At the PET-OMat-S (machine-learned potential) level, Fe1 Mn1 Ni2 in P4/mmm (remark: without LO-TO splitting) shows a highest zone-center phonon of 269 cm⁻¹.

At the optB88-vdW level, Ge1 Pd1 Ti1 in F-43m (remark: without LO-TO splitting) shows a highest zone-center phonon of 235 cm⁻¹.

According to SevenNet-l3i5+D3(BJ) (machine-learned potential), Bi2 Sb2 Se1 Te5 in Pm (remark: without LO-TO splitting) has a highest zone-center phonon of 167 cm⁻¹.

In experiments on LiCoO2 (rhombohedral layered, R-3m) at ambient pressure, the highest zone-centre phonon is 595 cm⁻¹ (Raman spectroscopy). At the GGA-PBEsol level, layered LiCoO2 (under 5 GPa pressure) (remark: without LO-TO splitting) shows a highest zone-center phonon of 603 cm⁻¹.

According to r2SCAN+rVV10, Be1 Br3 Li1 in C2221 (remark: without LO-TO splitting) has a highest zone-center phonon of 537 cm⁻¹.

According to r2SCAN meta-GGA, Al2 As1 Sb1 in P3m1 (-1% equibiaxial strain in (0001)) (remark: without LO-TO splitting) has a highest zone-center phonon of 379 cm⁻¹.

According to PET-OMAD-S (machine-learned potential), half-Heusler NbFeBi (remark: without LO-TO splitting) has a highest zone-center phonon of 248 cm⁻¹.

Experiment gives unstrained TiCoSb (half-Heusler, F-43m) a highest zone-centre phonon of 264 cm⁻¹ (300 K, Raman spectroscopy). According to GGA-PBEsol, half-Heusler TiCoSb (+1.2% equibiaxial strain in (001)) (remark: without LO-TO splitting) has a highest zone-center phonon of 261 cm⁻¹.